{"formula": "ordered InP0.75As0.25", "sg": "P-4m2", "xc": "PET-OMAD-S (machine-learned potential)", "elastic stiffness coefficient c44 [GPa]": 40.15, "Hill-averaged Poisson ratio": 0.294, "calculated Vickers hardness (empirical relation) [GPa]": 4.505, "polycrystalline longitudinal sound velocity [km s⁻¹]": 4.524, "shear sound speed (polycrystalline) [km s⁻¹]": 2.445, "θ_D from elastic constants [K]": 273.9}
{"formula": "TbPd3Ge4", "sg": "C2/m", "xc": "DFT (r2SCAN)", "mass density [g/cm^3]": 8.89, "energy relative to competing phases [meV atom⁻¹]": 115, "electronic density of states at the Fermi level N(E_F) [per eV per atom]": 0.43}
{"formula": "2H-SnS2", "sg": "P-3m1", "case": "-1% biaxial strain in the (0001) plane", "observed": "unstrained SnS2 (hexagonal, P-3m1): density 4.5 g/cm³; unstrained SnS2 (trigonal layered, P-3m1): a = 3.646, c = 5.893 Å (single crystal, single-crystal XRD)", "xc": "PBE+D3(BJ)", "lattice parameter a [angstrom]": 3.631, "cell parameter along the c axis [angstrom]": 5.842, "mass density [g/cm^3]": 4.551, "average nearest-neighbour interatomic distance [angstrom]": 2.573, "shortest center-to-vertex distance in the S coordination polyhedron [angstrom]": 2.573, "maximum first-shell bond length around sulfur [angstrom]": 2.573}
{"formula": "Pt3Te2Se4", "sg": "C2/m", "xc": "DFT (r2SCAN)", "V/N [Å^3/atom]": 25.2}
{"formula": "FeCl3", "sg": "C2/c", "xc": "r2SCAN+rVV10", "saturation magnetisation μ_0M_s [T]": 0.00, "magnetic energy difference ΔE = E_other − E_FM (lowest-energy other order) [meV per magnetic atom]": -23}
{"formula": "RhAl", "sg": "R-3m", "xc": "WC", "calculated VBM–CBM gap [eV]": 0.00}
{"formula": "LuPd3", "sg": "Pm-3m", "xc": "phonons alone in r2SCAN, at 300 K", "electron λ_mfp (300 K, r2SCAN) [nm]": 21.4}
{"formula": "KMn2P2", "sg": "P-3m1", "xc": "DFT (r2SCAN)", "mass density [g/cm^3]": 3.23, "energy relative to competing phases [meV atom⁻¹]": 60, "cohesive energy (E_coh) [eV per atom]": 3.43, "electronic density of states at the Fermi level N(E_F) [per eV per atom]": 0.27}
{"formula": "Ta2B", "sg": "I4/mcm", "xc": "DFT (r2SCAN)", "net spin moment [μB/atom]": 0.00}
{"formula": "As4O4Cl12", "sg": "P-1", "xc": "r2SCAN+D4", "formation energy [eV per atom]": -0.81}
{"formula": "ScGaAl2N4", "sg": "P4mm", "case": "+2% uniaxial strain along [001], other dimensions held", "xc": "DFT (PBEsol)", "calculated VBM–CBM gap [eV]": 0.71}
{"formula": "Sb2Te5O16F8", "sg": "P-1", "xc": "HSE06+D3", "net spin moment [μB/atom]": 0.00}
{"formula": "SnSb2Te4", "sg": "R-3m", "case": "two-dimensional structure, 1L", "xc": "rVV10", "energy of cleavage [J/m2]": 0.44}
{"formula": "rutile GeO2", "sg": "P4_2/mnm", "observed": "band gap 4.6 eV (rutile, single crystal, spectroscopic ellipsometry)", "xc": "an optimally tuned hybrid with spin-orbit coupling", "calculated VBM–CBM gap [eV]": 4.67}
{"formula": "Cs6InPb8", "sg": "R-3", "xc": "r2SCAN+rVV10", "signed spin polarisation of the current (majority +, minority −) [%]": 0.0, "Fermi velocity (RMS average) [10⁵ m/s]": 4.54, "smallest principal plasma frequency [eV]": 0.48, "ρλ product [10⁻¹⁶ Ω m²]": 48.7, "ρλ along the best axis [10⁻¹⁶ Ω m²]": 17.1, "resistivity scaling figure of merit ρ_0 × λ (worst axis) [10⁻¹⁶ Ω m²]": 631.4}
{"formula": "L12 ZrIr3", "xc": "DFT (r2SCAN)", "DOS near E_F (about ±0.2 eV) [states/eV per atom]": 0.644, "mean carrier speed at the Fermi energy [10⁵ m/s]": 5.386}
{"formula": "ordered Ga0.5Al0.5As", "sg": "Cm", "case": "+1.5% [100] uniaxial strain, lateral dimensions fixed", "xc": "DFT (PBEsol)", "calculated min. direct gap [eV]": 0.919}
{"formula": "PdZr2S4", "sg": "Cm", "xc": "vdW-DF3-opt2", "mass density [g/cm^3]": 4.78}
{"formula": "YGaN2", "sg": "P-4m2", "case": "(001) plane strained biaxially by -3%", "xc": "DFT (PBEsol)", "bulk modulus B_0 [GPa]": 151}
{"formula": "LiIrF6", "sg": "R-3", "xc": "DFT (r2SCAN)", "net spin moment [μB/atom]": 0.00}
{"formula": "B1 LiF", "observed": "band gap 13.7 eV (rock salt, mostly low-temperature values)", "xc": "GW (G₀W₀@PBE)", "calculated min. direct gap [eV]": 13.67}
{"formula": "CsAu", "sg": "Pm-3m", "xc": "GW (G₀W₀@PBE)", "calculated min. direct gap [eV]": 2.391}
{"formula": "FeIn3O6", "sg": "Ia-3", "xc": "r2SCAN+U, averaged at 300 K", "mean hole effective mass m_h* [m_0]": 4.84}
{"formula": "CoNiB2", "sg": "Amm2", "case": "(010) surface, 8.6 Å thick layer", "xc": "DFT (PBEsol)", "work function Φ [eV]": 5.04}